DFT results

Q: What does r2SCAN give for tetragonal Ga₄InIrY in P4/mmm?
A: The calculated band gap is 0.00 eV.

Q: What does r2SCAN give for rhombohedral AgPt₂Rh in R-3m?
A: The formation energy is -0.01 eV per atom.

Task: estimate the r2SCAN+U result for the (011) triclinic VPO₄F surface in P-1 (O-terminated, with F and PO beneath, from the bulk band edges).
Answer: surface ionization energy 7.60 eV

Task: estimate the r2SCAN+rVV10 result for monoclinic CdBa₂SbP in P2₁/m.
Answer: field gradient Vzz (P) 5.16 ×10²¹ V/m² and field gradient's asymmetry (P) 0.51

Task: estimate the HSE06+D3(BJ) result for monoclinic BiSb₃S₄Te₂ in Cm.
Answer: volume 25.8 Å³ per atom

Task: estimate the r2SCAN result for orthorhombic Pt₅SrGe₂ in Immm.
Answer: states at the Fermi level 0.31 per eV per atom

In the lab, unstrained CdAs2 (I4122) shows a band gap of 0.99 eV (300 K, optical absorption).
Q: What does HSE06 give for tetragonal CdAs₂ in I4₁22 (-2.25% [110] uniaxial strain, lateral dimensions fixed)?
A: The calculated band gap is 0.89 eV.

Q: What does r2SCAN+rVV10 with HSE06 band edges give for Pnma SrY2O4(001) on Fd-3m Ge(110), fit 2?
A: The valence offset (film less substrate) is -3.86 eV and the conduction offset (film less substrate) is 0.775 eV.

Q: What does r2SCAN give for the (0001) rhombohedral Al₇Ag₂CaSr₂ surface in R-3m (terminated by a half-occupied layer of Al, with Sr beneath)?
A: The tensile surface stress averaged over directions is 1.8 N/m.

Task: estimate the PBEsol result for spinel Ga₂CuO₄.
Answer: volume 10.3 Å³ per atom

Task: estimate the r2SCAN result for monoclinic Ta₂Ti₄C₅ in C2/m.
Answer: volume 11.4 Å³ per atom

Q: What does r2SCAN give for tetragonal AlMnRh₂ in P4/mmm?
A: The lowest optical phonon at the zone centre (negative if imaginary) is 138.9 cm⁻¹.

Task: estimate the HSE06 result for the (100) surface of CaGe2O5 in Pbam (ending in 2 O over Ca, from the bulk band edges).
Answer: surface electron affinity 3.24 eV

In the lab, CdYb2S4 (Fd-3m) shows a band gap of 2.4 eV (powder, 300 K, optical).
Q: What does r2SCANh give for spinel CdYb₂S₄?
A: The calculated band gap is 1.02 eV.

Q: What does r2SCAN give for monoclinic LiVO₈I₂ in P2₁/c?
A: The elastic constant (C46) is 6.7 GPa.

Task: estimate the HSE06 result for orthorhombic Eu₂LaB₂N₄ in Immm.
Answer: calculated band gap 0.00 eV

Q: What does r2SCAN give for cubic Ir₃Pa in Pm-3m?
A: The states at the Fermi level is 0.42 per eV per atom.

Q: What does GLLB-SC give for tetragonal Hg₂GeS₄ in I-42m?
A: The electron effective mass is 0.19 electron masses.

Task: estimate the r2SCAN+rVV10 result for orthorhombic Sn₃PbSe₄ in Cmmm.
Answer: nearest neighbours (Sn–Se) 2.98 Å and nearest neighbours (Pb–Se) 3.05 Å

Task: estimate the r2SCAN result for monoclinic In₂Ni₄La₃ in C2/m.
Answer: formation energy -0.39 eV per atom

Q: What does r2SCAN with HSE06 band edges give for a F-on-O substitution (F_O) in trigonal BaCaC₂O₆ in P321 (Wyckoff position 6g (0.18, 0.65, 0.18), chemical potential limit giving the lowest defect formation energy)?
A: The formation energy with Fermi level at valence band top (charge 0) is 2.51 eV and the formation energy with Fermi level at valence band top (charge -1) is 5.33 eV.

Q: What does r2SCAN give for tetragonal Zn₂La₂SbAsO₂ in P4mm?
A: The mean on site force constant (La) is 162 N/m, the mean on site force constant (Zn) is 69 N/m, the mean on site force constant (Sb) is 110 N/m, the mean on site force constant (As) is 97 N/m and the mean on site force constant (O) is 124 N/m.

Task: estimate the r2SCAN result for orthorhombic IrTiSc in Pnma.
Answer: resistivity times mean free path along worst axis 24.0 ×10⁻¹⁶ Ω m²

Task: estimate the r2SCAN with HSE06 band edges result for interstitial Mg in Mg4CdS5 in I-4m2 (in the growth that favours it most) (remark: further charges may be stable).
Answer: formation energy with Fermi level in mid gap 1.42 eV